Calculated properties

We ran DFT-r2SCAN on Si and found that its average on-site force constant of Si is 220 N/m.

When orthorhombic CaTa2F11 [#72] is calculated with DFT-r2SCAN, the principal component of the electric field gradient at the calcium site is 1.39 ×10²¹ V/m², the EFG asymmetry parameter η at the Ca site is 0.74, the absolute value of eQV_zz/h at the calcium nucleus is 1.37 MHz, the highest Ca NQR frequency is 0.276 MHz, the principal component of the electric field gradient at the tantalum site is 20.0 ×10²¹ V/m² and the EFG asymmetry parameter η at the Ta site is 0.59.

We ran r²SCAN+rVV10 on Tl3Sr2NpS6 [C2/m] and found that its hole mass parallel to the c-axis is 0.63 m_e, its mh* (⊥ bc plane) is 1.2 m_e and its hole effective mass along the b axis is 1.9 m_e.

We ran DFT-r2SCAN on the (110) face of tetragonal Ag2AlBSe4 [#82] (outermost layer Se, subsurface AgB, from the bulk band edges) and found that its surface electron affinity χ is 3.96 eV.

We ran an estimate of Ce³⁺'s light (r²SCAN+U ΔSCF and a learned potential's force constants, scaled to measurement) on LiSrAlN2 [P21/c] and found that its estimated Ce³⁺ 5d→4f emission energy is 1.74 eV.

When electrons in HgZnS2 [Cm] is calculated with HSE06 with spin–orbit coupling, the maximum power factor per unit relaxation time (PF/τ) at 300 K is 1.5 ×10¹⁰ W/(m K² s), the maximum power factor per unit relaxation time (PF/τ) at 600 K is 4.1 ×10¹⁰ W/(m K² s) and the maximum power factor per unit relaxation time (PF/τ) at 900 K is 7.4 ×10¹⁰ W/(m K² s).

We ran G0W0 with spin-orbit coupling on cubic HgCd7Te8 [#216] and found that its calculated Eg is 1.19 eV.

We ran r²SCAN with spin–orbit coupling on orthorhombic V2MoO8 [#35] (remark: The undoped crystal's own electrons and holes change the coefficient by 10 μV/K or more up to 10¹⁸ per cm³ at 900 K, and the second set's often at heavier doping and lower temperature too. Those values hang on the gap, and on giving electrons and holes the same relaxation time. r2SCAN usually makes a gap too narrow. HSE06 gives these bands a gap of 2.12 eV) and found that its ratio of a-axis electrical conductivity to relaxation time at 600 K without doping is 0.00026 ×10¹⁸ per Ω m s, its ratio of a-axis electrical conductivity to relaxation time at 900 K without doping is 0.019 ×10¹⁸ per Ω m s, its conductivity-to-relaxation-time ratio (undoped, b direction, 600 K) is 2e-05 ×10¹⁸ per Ω m s, its conductivity-to-relaxation-time ratio (undoped, b direction, 900 K) is 0.00093 ×10¹⁸ per Ω m s, its intrinsic c-axis conductivity per unit relaxation time (σc/τ) at T = 600 K is 0.00014 ×10¹⁸ per Ω m s and its intrinsic c-axis conductivity per unit relaxation time (σc/τ) at T = 900 K is 0.0099 ×10¹⁸ per Ω m s.

When orthorhombic RuRh3 [#47] is calculated with DFT-r2SCAN (remark: doubtful), the mean Fermi velocity ⟨vF⟩ is 4.585 10⁵ m/s.

When the point defect Eu_Hf in amorphous Hf0.3333O0.6667 is calculated with DFT-HSE06 (remark: this method missed its lab check; a learned potential made the glass), the 1σ site-to-site variation in the vertical trap level above EV, charge state change 0 to -1 is 0.26 eV, the 1σ site-to-site variation in the vertical trap level above EV, charge state change -1 to -2 is 0.26 eV and the 1σ site-to-site variation in the vertical trap level above EV, charge state change -2 to -1 is 0.27 eV.

When tetragonal MnPd12Bi3 [#123] is calculated with DFT-r2SCAN, the magnetic moment is 0.00 Bohr magnetons per atom.

We ran DFT-r2SCAN on Sc3Zr3MnBi2 [P-62m] and found that its resistivity–mean free path product along the worst axis is 45.2 ×10⁻¹⁶ Ω m².

We ran DFT-r2SCAN on tetragonal Sr2Ag3ZnIn4 [#115] and found that its resistivity–mean free path product along the worst axis is 26.3 ×10⁻¹⁶ Ω m².

We ran DFT-r2SCAN on the (151) surface of ZrInSn [Cmcm] and found that its surface energy per unit area is 1.06 J m⁻².

We ran r²SCAN+rVV10 on monoclinic BaHgBr6 [#10] and found that its energy above the hull (EAH) is 74 meV per atom, its atomization energy per atom is 2.57 eV/atom, its mass per unit volume is 4.68 g/cc and its E_form (SOC) is -1.084 eV/atom.

When C11b TaNi2(110) on top of cubic AlP(110) is calculated with r²SCAN+rVV10 (remark: this method failed a lab check: work of separation), the work per unit area to separate the interface into two free surfaces is 2.56 J m⁻².